Simulation summary

Q: What does PBEsol give for Co<sub>2</sub>RuMo [P4/mmm] (using the TaRuCo<sub>2</sub> cell parameters)?
A: The DOS near E<sub>F</sub> (about ±0.2 eV) is 0.984 states/eV per atom, the avg. Fermi velocity v<sub>F</sub> is 2.927 10⁵ m/s, the highest spin moment of any atom is 0.000 Bohr magnetons, the orientationally averaged unscreened plasma frequency is 4.900 eV, the Drude plasma frequency for light polarized in the basal plane is 4.524 eV and the intraband plasma frequency ω<sub>p</sub> (E ∥ c) is 5.575 eV.

Task: estimate the rev-vdW-DF2 result for InRh<sub>2</sub>Ti [Fm-3m].
Answer: DOS near E<sub>F</sub> (about ±0.2 eV) 0.916 states/eV per atom and avg. Fermi velocity v<sub>F</sub> 2.488 10⁵ m/s

Q: What does PBE give for L12 Al<sub>3</sub>Sc (under 5 GPa pressure)?
A: The DOS near E<sub>F</sub> (about ±0.2 eV) is 0.302 states/eV per atom and the avg. Fermi velocity v<sub>F</sub> is 7.794 10⁵ m/s.

Task: estimate the PBE result for Al<sub>2</sub>Hf [I4/mmm] (using the TiAl<sub>2</sub> cell parameters).
Answer: DOS near E<sub>F</sub> (about ±0.2 eV) 0.374 states/eV per atom and avg. Fermi velocity v<sub>F</sub> 6.104 10⁵ m/s

Task: estimate the r2SCAN result for NaCl-type SnAs (under 1.5 GPa pressure).
Answer: DOS near E<sub>F</sub> (about ±0.2 eV) 0.302 states/eV per atom, avg. Fermi velocity v<sub>F</sub> 15.26 10⁵ m/s, orientationally averaged unscreened plasma frequency 8.911 eV and product of resistivity and electron mean free path, averaged over directions 9.504 10⁻¹⁶ Ω m²

Q: What does PBEsol give for Pt2Si [I4/mmm] (+1% biaxial strain in the (001) plane)?
A: The DOS near E<sub>F</sub> (about ±0.2 eV) is 0.287 states/eV per atom, the avg. Fermi velocity v<sub>F</sub> is 9.163 10⁵ m/s, the orientationally averaged unscreened plasma frequency is 6.999 eV, the Drude plasma frequency for light polarized in the basal plane is 5.969 eV, the intraband plasma frequency ω<sub>p</sub> (E ∥ c) is 8.701 eV and the product of resistivity and electron mean free path, averaged over directions is 10.85 10⁻¹⁶ Ω m².

Task: estimate the r2SCAN result for Ti<sub>2</sub>CGe MAX phase [P6<sub>3</sub>/mmc] (ε<sub>biax</sub> = +3% in the (0001) plane).
Answer: DOS near E<sub>F</sub> (about ±0.2 eV) 0.426 states/eV per atom, strain energy per atom 24.03 meV per atom and mean in-plane normal stress in the tension-positive convention 9.224 GPa

Q: What does PBEsol give for a (010)-oriented SnAl<sub>3</sub>Y<sub>2</sub>Si surface [Cm] (8.2 Å thin film)?
A: The DOS near E<sub>F</sub> (about ±0.2 eV) is 0.534 states/eV per atom.

Q: What does RPBE give for Al<sub>3</sub>NiPt [P3m1]?
A: The DOS near E<sub>F</sub> (about ±0.2 eV) is 0.208 states/eV per atom.

Task: estimate the PBEsol result for Ni<sub>2</sub>LaSi<sub>2</sub> [I4/mmm].
Answer: DOS near E<sub>F</sub> (about ±0.2 eV) 0.764 states/eV per atom, orientationally averaged unscreened plasma frequency 4.581 eV, Drude plasma frequency for light polarized in the basal plane 4.236 eV, intraband plasma frequency ω<sub>p</sub> (E ∥ c) 5.204 eV, product of resistivity and electron mean free path, averaged over directions 11.30 10⁻¹⁶ Ω m² and ρ<sub>0λ</sub> within the basal plane 12.13 10⁻¹⁶ Ω m²

Q: What does PBEsol give for EuGe2-type CaSi<sub>2</sub> [P-3m1]?
A: The DOS near E<sub>F</sub> (about ±0.2 eV) is 0.197 states/eV per atom, the avg. Fermi velocity v<sub>F</sub> is 6.495 10⁵ m/s, the orientationally averaged unscreened plasma frequency is 3.358 eV, the Drude plasma frequency for light polarized in the basal plane is 3.650 eV, the intraband plasma frequency ω<sub>p</sub> (E ∥ c) is 2.681 eV and the product of resistivity and electron mean free path, averaged over directions is 30.63 10⁻¹⁶ Ω m².

Q: What does revPBE give for WN [P6<sub>3</sub>/mmc]?
A: The DOS near E<sub>F</sub> (about ±0.2 eV) is 0.382 states/eV per atom and the avg. Fermi velocity v<sub>F</sub> is 8.351 10⁵ m/s.

Q: What does PBEsol give for AlIrWTi [F-43m]?
A: The DOS near E<sub>F</sub> (about ±0.2 eV) is 1.026 states/eV per atom, the avg. Fermi velocity v<sub>F</sub> is 3.239 10⁵ m/s, the G<sub>Hill</sub> is 84.77 GPa, the polycrystalline Young's modulus (Hill) is 226.0 GPa, the C<sub>11</sub> is 297.7 GPa and the C<sub>12</sub> is 189.8 GPa.

Task: estimate the r2SCAN result for LaAuGe [P63mc] (remark: doubtful).
Answer: DOS near E<sub>F</sub> (about ±0.2 eV) 0.203 states/eV per atom

Task: estimate the LDA result for Ga<sub>2</sub>RuLi [Fm-3m].
Answer: DOS near E<sub>F</sub> (about ±0.2 eV) 0.406 states/eV per atom, avg. Fermi velocity v<sub>F</sub> 7.283 10⁵ m/s, G<sub>Hill</sub> 47.74 GPa, polycrystalline Young's modulus (Hill) 128.5 GPa, C<sub>11</sub> 158.4 GPa and C<sub>12</sub> 128.6 GPa

Task: estimate the PBEsol result for Rb [Im-3m].
Answer: DOS near E<sub>F</sub> (about ±0.2 eV) 0.892 states/eV per atom, avg. Fermi velocity v<sub>F</sub> 7.289 10⁵ m/s, orientationally averaged unscreened plasma frequency 3.814 eV and product of resistivity and electron mean free path, averaged over directions 24.71 10⁻¹⁶ Ω m²
Measurements on it find a plasma energy of 3.65 eV (from optical plasma edge, core polarisation neglected).

Q: What does optB88-vdW give for Zr<sub>2</sub>HfN<sub>3</sub> [I4/mmm]?
A: The DOS near E<sub>F</sub> (about ±0.2 eV) is 0.317 states/eV per atom.

Q: What does LDA give for LaZn5 [P6/mmm]?
A: The DOS near E<sub>F</sub> (about ±0.2 eV) is 0.396 states/eV per atom.

Q: What does LDA give for PbSrP [P-6m2] (under 2 GPa pressure)?
A: The DOS near E<sub>F</sub> (about ±0.2 eV) is 0.357 states/eV per atom and the avg. Fermi velocity v<sub>F</sub> is 6.359 10⁵ m/s.

Task: estimate the revPBE+D3(BJ) result for hcp Li [P63/mmc] (-1.5% uniaxial strain along [0001]).
Answer: DOS near E<sub>F</sub> (about ±0.2 eV) 0.463 states/eV per atom, avg. Fermi velocity v<sub>F</sub> 7.574 10⁵ m/s, orientationally averaged unscreened plasma frequency 6.854 eV, Drude plasma frequency for light polarized in the basal plane 6.794 eV, intraband plasma frequency ω<sub>p</sub> (E ∥ c) 6.971 eV and product of resistivity and electron mean free path, averaged over directions 8.733 10⁻¹⁶ Ω m²
As measured, unstrained Li (Im-3m) has a plasma energy of 6.4 eV (by fitting optical data) and a plasma energy of 6.4 eV (Drude fit to optical data).

Q: What does PBE give for SnSiGe2 [R3m] (+1.6% uniaxial strain along [0001])?
A: The DOS near E<sub>F</sub> (about ±0.2 eV) is 0.069 states/eV per atom.

Task: estimate the r2SCAN result for NbTaC<sub>2</sub> [P4/mmm].
Answer: DOS near E<sub>F</sub> (about ±0.2 eV) 0.326 states/eV per atom, avg. Fermi velocity v<sub>F</sub> 8.982 10⁵ m/s, G<sub>Hill</sub> 239.4 GPa, polycrystalline Young's modulus (Hill) 576.4 GPa, C<sub>11</sub> 625.1 GPa and C<sub>12</sub> 226.9 GPa

Q: What does PBEsol give for Fe<sub>2</sub>BaP<sub>2</sub> [I4/mmm]?
A: The DOS near E<sub>F</sub> (about ±0.2 eV) is 0.507 states/eV per atom, the G<sub>Hill</sub> is 62.58 GPa, the polycrystalline Young's modulus (Hill) is 155.2 GPa, the C<sub>11</sub> is 207.4 GPa, the C<sub>12</sub> is 68.66 GPa and the C<sub>13</sub> is 64.86 GPa.

Task: estimate the PBE result for C15 ZrV2 [Fd-3m].
Answer: DOS near E<sub>F</sub> (about ±0.2 eV) 2.061 states/eV per atom

Task: estimate the optB88-vdW result for ZrTa<sub>2</sub>C<sub>3</sub> [I4/mmm] (using the Hf<sub>2</sub>ZrC<sub>3</sub> cell parameters).
Answer: DOS near E<sub>F</sub> (about ±0.2 eV) 0.337 states/eV per atom

Task: estimate the LDA (VWN) result for ScAg2 [I4/mmm].
Answer: DOS near E<sub>F</sub> (about ±0.2 eV) 0.398 states/eV per atom and avg. Fermi velocity v<sub>F</sub> 5.141 10⁵ m/s

Task: estimate the PBE result for TiC [Fm-3m] (on the lattice of ZrC).
Answer: DOS near E<sub>F</sub> (about ±0.2 eV) 0.184 states/eV per atom and avg. Fermi velocity v<sub>F</sub> 5.230 10⁵ m/s

Task: estimate the PW91 result for zeta′-SnAu<sub>5</sub> ([0001] axis strained uniaxially by +2.4%).
Answer: DOS near E<sub>F</sub> (about ±0.2 eV) 0.235 states/eV per atom

Q: What does PBEsol give for hcp Hf [P63/mmc]?
A: The DOS near E<sub>F</sub> (about ±0.2 eV) is 0.797 states/eV per atom, the orientationally averaged unscreened plasma frequency is 4.238 eV, the Drude plasma frequency for light polarized in the basal plane is 4.146 eV, the intraband plasma frequency ω<sub>p</sub> (E ∥ c) is 4.415 eV, the product of resistivity and electron mean free path, averaged over directions is 13.61 10⁻¹⁶ Ω m² and the ρ<sub>0λ</sub> within the basal plane is 15.17 10⁻¹⁶ Ω m².

Task: estimate the r2SCAN result for Zr<sub>3</sub>HfN<sub>4</sub> [P-6m2].
Answer: DOS near E<sub>F</sub> (about ±0.2 eV) 0.268 states/eV per atom, G<sub>Hill</sub> 160.5 GPa, polycrystalline Young's modulus (Hill) 400.3 GPa, C<sub>11</sub> 514.4 GPa, C<sub>12</sub> 146.1 GPa and C<sub>13</sub> 124.1 GPa

Task: estimate the r2SCAN result for NiAs-type NiS.
Answer: DOS near E<sub>F</sub> (about ±0.2 eV) 0.645 states/eV per atom, orientationally averaged unscreened plasma frequency 4.471 eV, Drude plasma frequency for light polarized in the basal plane 3.804 eV, intraband plasma frequency ω<sub>p</sub> (E ∥ c) 5.569 eV, product of resistivity and electron mean free path, averaged over directions 11.10 10⁻¹⁶ Ω m² and ρ<sub>0λ</sub> within the basal plane 15.24 10⁻¹⁶ Ω m²

Q: What does PBEsol give for L12 In<sub>3</sub>Y (+1% biaxial strain parallel to (001), zero out-of-plane strain)?
A: The DOS near E<sub>F</sub> (about ±0.2 eV) is 0.444 states/eV per atom, the avg. Fermi velocity v<sub>F</sub> is 7.318 10⁵ m/s, the orientationally averaged unscreened plasma frequency is 6.373 eV, the Drude plasma frequency for light polarized in the basal plane is 6.272 eV, the intraband plasma frequency ω<sub>p</sub> (E ∥ c) is 6.569 eV and the product of resistivity and electron mean free path, averaged over directions is 11.00 10⁻¹⁶ Ω m².